triclinic ScAsSSe₃ (P1, #1); PBEsol; lowest ω_opt(Γ) (< 0 if imaginary): 35.10 1/cm
tetragonal Cu₄P₂BrCl (I4̄, #82); PBEsol; ΔEf: -0.03 eV per atom
orthorhombic FrTiVF₆ (Imma, #74); r²SCAN+U; saturation magnetization: 0.31 T
orthorhombic NaMnS₂ (Pmn2₁, #31); r²SCAN; Mn–S nearest-neighbor distance: 2.35 angstrom; Na–S nearest-neighbor distance: 2.82 angstrom
trigonal Cs₂Gd₂TeS₃ (P3m1, #156); r²SCAN+rVV10; Gd–S nearest-neighbor distance: 2.80 angstrom; Gd–Te nearest-neighbor distance: 3.07 angstrom; Cs–S nearest-neighbor distance: 3.48 angstrom
orthorhombic ordered SnSe₀.₇₅S₀.₂₅ (Pmn2₁, #31); r²SCAN+rVV10; electron effective mass along a: 0.13 m_0; electron effective mass along [001]: 0.18 m_0; effective electron mass in the b direction: 0.53 m_0
tetragonal NbAg₃ (P4/nmm, #129), -1.5% axial strain along [001] at fixed cross-section; r²SCAN; mean NN distance: 2.829 angstrom; min. Nb–1NN distance: 2.829 angstrom; d_max from Nb to its first coordination shell: 3.014 angstrom
In2SiF8 (C2/m); r²SCAN+rVV10; hole effective mass along c: 0.85 m_0; hole effective mass along the b axis: 2.5 m_0; mh* normal to the bc plane: 32 m_0
tetragonal Co₄Ni₄Pt (I4/mmm, #139); r²SCAN; m(Co): 2.02 μ_B; m(Ni): 0.76 μ_B; m(Pt): 0.35 μ_B
YNiAl4 (Cmcm); r²SCAN; Ni–Al nearest-neighbor distance: 2.29 angstrom; shortest Al–Al distance: 2.59 angstrom; Y–Al nearest-neighbor distance: 2.99 angstrom
hexagonal La₅Pb₃Sb (P6₃/mcm, #193); r²SCAN; ρ × λ (worst axis): 193 ×10⁻¹⁶ Ω m²
orthorhombic MgCr₂O₄ (Cmcm, #63); r²SCAN+U (remark: without LO-TO splitting); top zone-centre optical mode: 702 1/cm; vs measured: MgCr2O4 (Fd-3m): highest zone-centre phonon = 684 cm⁻¹ (single crystal, Raman)
monoclinic RbCoBr₂F (P2₁/m, #11); HSE06; calculated min. direct gap: 4.22 eV
Hf3CuSi3 (C2/m); r²SCAN; 450 nm reflectance: 45 %; 550 nm reflectance: 49 %; 633 nm reflectance: 53 %; 650 nm reflectance: 53 %
Mg9Si5 (P63/m), Sb substituting for Si (site 1 of 3), 1 in 10; r²SCAN; electronic DOS in a window of about ±0.4 eV centered on the Fermi energy: 0.154 states/eV per atom
C-type Y₂O₃, native O interstitial neighboring a native O interstitial; r²SCAN; metastable transition level ε(0/1-) measured from the VBM: 1.26 eV; metastable transition level ε(1-/2-) measured from the VBM: 0.93 eV; metastable transition level ε(2-/3-) measured from the VBM: 2.23 eV
orthorhombic YF₃(111) with an orthorhombic Pd₂B(010) overlayer; r²SCAN+rVV10 with HSE06 band edges (remark: this method failed a lab check: a barrier's change between two metals on one substrate); n-SBH: 4.19 eV; p-SBH: 6.12 eV
rhombohedral MgZn₁₇In (R3m, #160); r²SCAN; average QTAIM atomic volume of Mg: 7.2 Å^3; average QTAIM atomic volume of Zn: 15.7 Å^3; average QTAIM atomic volume of In: 22.9 Å^3
triclinic VSbF₁₀ (P1̄, #2); r²SCAN+rVV10; energy above hull (E_hull): 0.0 meV atom⁻¹; crystal binding energy relative to isolated atoms: 4.09 eV per atom; density ρ: 3.52 g/cm3; DFT+SOC formation energy: -2.701 eV per atom
SrPbHg2F8 (I-4m2); r²SCAN; ΔEf: -2.51 eV per atom
monoclinic LaAuS₂ (C2/m, #12), (010) facet, thickness t = 11.5 Å; HSE03; calculated Eg^dir: 2.334 eV
Ba2ZnAsN (P21/m); r²SCAN+rVV10; bulk modulus K: 49 GPa
Sr2Pd5Au12 (R-3m); r²SCAN; Sr-site Vzz: 1.93 ×10²¹ V/m²; EFG asymmetry parameter η at the Sr site: 0.00; magnitude of the Sr quadrupole coupling constant: 14.2 MHz; highest Sr NQR frequency: 2.37 MHz
monoclinic Ti₄CoNiAl₅ (Pm, #6), -1% equibiaxial strain in (010); LDA; calculated E_gap: 0.00 eV
monoclinic TaI₄ (C2/m, #12); r²SCAN+rVV10; energy above hull (E_hull): 9 meV atom⁻¹; crystal binding energy relative to isolated atoms: 3.35 eV per atom; density ρ: 6.33 g/cm3; DFT+SOC formation energy: -0.511 eV per atom
La6Bi2SbTe3 (C2/m); r²SCAN+rVV10; average QTAIM atomic volume of La: 24.9 Å^3; average QTAIM atomic volume of Bi: 45.9 Å^3; average QTAIM atomic volume of Sb: 44.6 Å^3; average QTAIM atomic volume of Te: 44.0 Å^3
tetragonal Y₂Ni₂Pt₅Zn (P4/mbm, #127); r²SCAN; Y-site Vzz: -3.70 ×10²¹ V/m²; EFG asymmetry parameter η at the Y site: 0.69; Ni-site Vzz: 3.31 ×10²¹ V/m²; magnitude of the Ni quadrupole coupling constant: 13.0 MHz; highest Ni NQR frequency: 6.49 MHz
Pm-3m LaB6(111) on P63/mmc Mg(0001); r²SCAN+rVV10; ideal work of separation: 1.29 J/m²; closest atomic contact across the interface: 2.37 angstrom; work function difference (LaB₆ minus Mg): 0.195 eV
orthorhombic NiMoO₄ (Cmcm, #63), at T = 600 K; r²SCAN+U; lattice thermal conductivity κL of an individual 100 nm crystallite along the a axis: 4.0 W m-1 K-1; b-axis κph within one 100 nm crystallite: 3.3 W m-1 K-1; κL ∥ c (within one 100 nm grain): 3.5 W m-1 K-1
hexagonal Ti₂Se (P6₃/mmc, #194); revTPSS; electronic DOS in a window of about ±0.2 eV centered on the Fermi energy: 0.584 states/eV per atom
hexagonal Sr₃SbBO₃ (P6₃/mmc, #194), F atom occupying an O lattice site; r²SCAN with HSE06 band edges; unpaired electron count at charge +1: 0.00; unpaired electron count at charge 0: 1; unpaired electron count at charge -1: 0.00
orthorhombic HfCoGa₂ (Cmcm, #63); PET-OMat-S (machine-learned potential); lowest ω_opt(Γ) (< 0 if imaginary): 88.54 1/cm